Simulation summary

* Zr3S3Se2Te [Cm]: HSE06+D3(BJ) computed Eg (direct) 0.749 eV
* NiPt2Zn [Cmmm]: DFT-r2SCAN volume-normalised absorption cross-section of a small spherical particle in water over 400–700 nm 15 μm²/μm³, volume-normalised absorption cross-section of a small spherical particle in water over 700–1350 nm 4.3 μm²/μm³
* tetragonal Ni8Si [No. 139], compare: mixture: DFT-PBEsol DFT energy gap at the PBEsol level 0.00 eV
* tetragonal BeGe2N4Zn [No. 82]: GW (G0W0@r2SCAN) computed lowest direct bandgap 4.13 eV, quasi-particle pole strength at the valence band top 0.79, Z(CBM) 0.82, computed band gap with SOC 4.13 eV, computed minimum vertical band gap in the presence of SOC 4.13 eV
* LiTlThTe3 [Cmcm]: r2SCAN+rVV10 electric field gradient Vzz at Th -7.50 ×10²¹ V/m², ηQ(Th) 0.88, size of the Th NMR quadrupolar coupling CQ 564 MHz, highest Th NQR frequency 152 MHz
* Fr2NaAmF6 [Fm-3m]: DFT-r2SCAN E_above_hull 5 meV per atom, crystallographic density Dx 6.89 g/cm³, ΔHf (incl. SOC) -3.351 eV/atom
* orthorhombic AsNNi2Y [No. 63]: DFT-r2SCAN real part of the dielectric function at 633 nm -1.2, imaginary relative permittivity (2nk) at 633 nm 12
* N [C2221]: r2SCAN+D3(BJ) lowest optical phonon frequency at Γ (imaginary shown as negative) 37.41 cm-1
* P-3m1 PtSe2(0001) on I4/mmm BaO2(001): r2SCAN+rVV10 with HSE06 band edges (remark: this method failed a lab check: a barrier's change between two metals on one substrate) n-type SBH 2.85 eV, p-type SBH 1.01 eV
* Mn3Co [P63/mmc]: DFT-PBEsol lowest optical phonon frequency at Γ (imaginary shown as negative) 108.4 cm-1
* Mn13Ge2 [P-1], (100) surface: DFT-r2SCAN surface energy σ 1.33 J/m2
* tetragonal TlInSe2 (100)/InSe (0001) (P6_3/mmc) interface: r2SCAN+rVV10 with HSE06 band edges band offset VBM(TlInSe2) − VBM(InSe) 0.0102 eV, band offset CBM(TlInSe2) − CBM(InSe) -0.163 eV
* monoclinic C8H2O4Br4 [No. 12]: DFT-HSE06 computed lowest direct bandgap 4.54 eV, computed band gap with SOC 4.39 eV
* CaCr2O4 [Pmmn]: r2SCAN+U crystallographic density Dx 4.22 g/cm³, formation energy ΔEcp relative to the most competing phases 11 meV per atom [experimental value: CaCr2O4 (phase not stated): density = 4.8 g/cm³ (pycnometry)]
* cubic MgPdSn (110) [No. 216]: DFT-r2SCAN surface energy σ 0.98 J/m2
* cubic Cu4Te4Ti [No. 215], temperature: 300: DFT-r2SCAN highest principal lattice thermal conductivity (LTC) at 300 K from an r2SCAN phonon BTE calculation 5.05 W/m-K, average lattice thermal conductivity κL at 300 K without isotope scattering (Boltzmann transport equation, r2SCAN) 5.10 W/m-K, four-phonon scattering rate of heat-carrying phonons normalized to their total rate at 300 K (Boltzmann equation, r2SCAN functional) 11.8 %, cutoff MFP giving half of the total lattice thermal conductivity at 300 K by the BTE with the r2SCAN meta-GGA 139.8 nm, lattice contribution to the thermal conductivity along a at 300 K (Boltzmann transport, r2SCAN functional) 5.05 W/m-K, lattice thermal conductivity along the b axis at 300 K (BTE, r2SCAN) 5.05 W/m-K
* tetragonal potassium tetraperoxotantalate (K3Ta(O2)4) [No. 121]: DFT-r2SCAN mean Bader effective charge QB of K 0.88 e, mean Bader effective charge QB of Ta 2.92 e, mean Bader effective charge QB of O -0.70 e
* rhombohedral NiO6S2 [No. 146]: r2SCAN+U+rVV10 volume 12.5 Å³/atom
* tetragonal Ba2CuO6Te [No. 139]: DFT-PBEsol volume 13.3 Å³/atom [experimental value: Ba2CuO6Te (I4/m): volume = 13.50 Å³/atom (diffraction)]
* BaCu2(AsO4)2 [P21/c]: DFT-r2SCAN computed band gap 1.66 eV
* monoclinic CdSe2Te2Zn3 [No. 8]: DFT-r2SCAN lowest optical phonon frequency at Γ (imaginary shown as negative) 38.75 cm-1
* GaAs1−xPx (x = 0.9375)–AlxGa1−xP (x = 0.4375) heterointerface, pseudomorphic on GaP(001): HSE06 with spin–orbit coupling band offset CBM(Al0.4375Ga0.5625P) − CBM(GaAs0.0625P0.9375) -0.250 eV, band offset VBM(GaAs0.0625P0.9375) − VBM(Al0.4375Ga0.5625P) 0.312 eV, computed band gap of GaAs0.0625P0.9375 2.154 eV, computed band gap of Al0.4375Ga0.5625P 2.216 eV
* W2Mo3Se10, sheet: TASK valence band maximum below the vacuum level 5.30 eV
* TaIr7 [Fm-3m]: DFT-PBEsol volume 14.4 Å³/atom
* hexagonal Al2P2Sr [No. 194]: DFT-PBEsol enthalpy of formation -0.72 eV/atom
* ThCr2Si2-type Co2ScSi2: DFT-r2SCAN total magnetic moment per atom 0.00 μB per atom
* CrGeS3 [R-3]: r2SCAN+rVV10 monolayer strain on release from the crystal -0.2 %, repeat distance per layer in the bulk 6.24 Å, distance of closest approach between atoms of different layers 3.69 Å
* orthorhombic BGaO4Pb [No. 62], at 600 K: DFT-r2SCAN median heat-carrier MFP 14 nm, v_median of heat-carrying phonons 2.1 km/s, median phonon scattering time for heat-carrying modes 6.7 ps
* tetragonal dysprosium vanadate (DyVO4) [No. 88]: DFT-r2SCAN (remark: without LO-TO splitting) highest Γ-point phonon frequency 849 cm-1 [experimental value: highest zone-centre phonon = 825 cm⁻¹ (Raman)]
* tetragonal AsMnPdPt4 [No. 123]: r2SCAN with spin–orbit coupling spin-only saturation magnetization μ₀M_s 0.50 T
* orthorhombic BiCaPt [No. 62]: DFT-r2SCAN reflectance trough wavelength 480 nm, reflectivity at the bottom of the spectral dip 44 %
* Sc2Bi [P4/nmm]: DFT-r2SCAN (remark: metallic, and in good metals electrons carry most of the heat) bulk/shear modulus ratio 1.68, speed of longitudinal sound waves 4.26 km/s, transverse speed of sound 2.45 km/s, average sound velocity 2.72 km/s, Debye temperature 279 K, minimum phonon thermal conductivity 0.60 W/m-K